When orthorhombic I2 Pb1 (#62) is calculated with r2SCAN+rVV10, the static dielectric constant ε0 is 29.9. Measurements on I2 Pb1 (P-3m1) find a static permittivity of 20.8.
We ran r2SCAN meta-GGA on KTaW2O9 (Cm) and found that its static dielectric constant ε0 is 38.3.
We ran DFT (PBEsol) on tetragonal Cd1 K1 P1 (#129) (remark: doubtful) and found that its static dielectric constant ε0 is 17.3.
When orthorhombic ordered Ga₀.₅Al₀.₅P₀.₂₅As₀.₇₅ (#38) is calculated with DFT (PBEsol) (remark: doubtful), the static dielectric constant ε0 is 13.0.
We ran r2SCAN meta-GGA on orthorhombic O6 Sc2 W1 (#60) and found that its static dielectric constant ε0 is 32.2.
We ran DFT (PBEsol) on zinc-blende CdTe (#216) (remark: doubtful) and found that its static dielectric constant ε0 is 12.4. Experiment gives it a static permittivity of 10.6 (300 K).
We ran DFT (PBE) on sphalerite (ZnS) and found that its static dielectric constant ε0 is 9.3. In the lab, it shows a static permittivity of 8.3 (sphalerite, mineral).
We ran DFT (PBEsol) on M'-type LuTaO₄ and found that its static dielectric constant ε0 is 17.7. Experiment gives LuTaO4 (P2/c) a static permittivity of 16.2 (M'-type fergusonite, P2/a, ceramic, 300 K, infrared reflectivity fit).
When Na2ZnSnS4 (I-4) is calculated with r2SCAN meta-GGA, the static dielectric constant ε0 is 7.7.
We ran DFT (PBEsol) on LuF3 (P-3m1) and found that its static dielectric constant ε0 is 10.0. Experiment gives LuF3 (Pnma) a static permittivity of 9.629 (along b, 295 K, polarized infrared reflectance).
When orthorhombic I1 O1 Sb1 (#62) is calculated with r2SCAN+rVV10, the static dielectric constant ε0 is 47.6.
We ran PBE+D3(BJ) on monoclinic S1 Se2 (#5) ((001) plane strained biaxially by -3%, remaining dimensions unchanged) (remark: doubtful) and found that its static dielectric constant ε0 is 19.9.
We ran DFT (PBE) on defect chalcopyrite ZnGa₂Se₄ ((001) plane strained biaxially by +3%, remaining dimensions unchanged) (remark: doubtful) and found that its static dielectric constant ε0 is 11.4.
When triclinic Na2 O20 P1 Si2 Sr2 Ti4 V1 (#1) is calculated with r2SCAN meta-GGA, the static dielectric constant ε0 is 42.1.
When triclinic Br1 Cl3 Pb1 (#2) is calculated with r2SCAN+rVV10, the static dielectric constant ε0 is 24.4.
We ran r2SCAN meta-GGA on rock-salt AgCl (initial structure: P21/m) and found that its static dielectric constant ε0 is 10.9. Experiment gives it a static permittivity of 11.2 (293 K, at 10 kHz).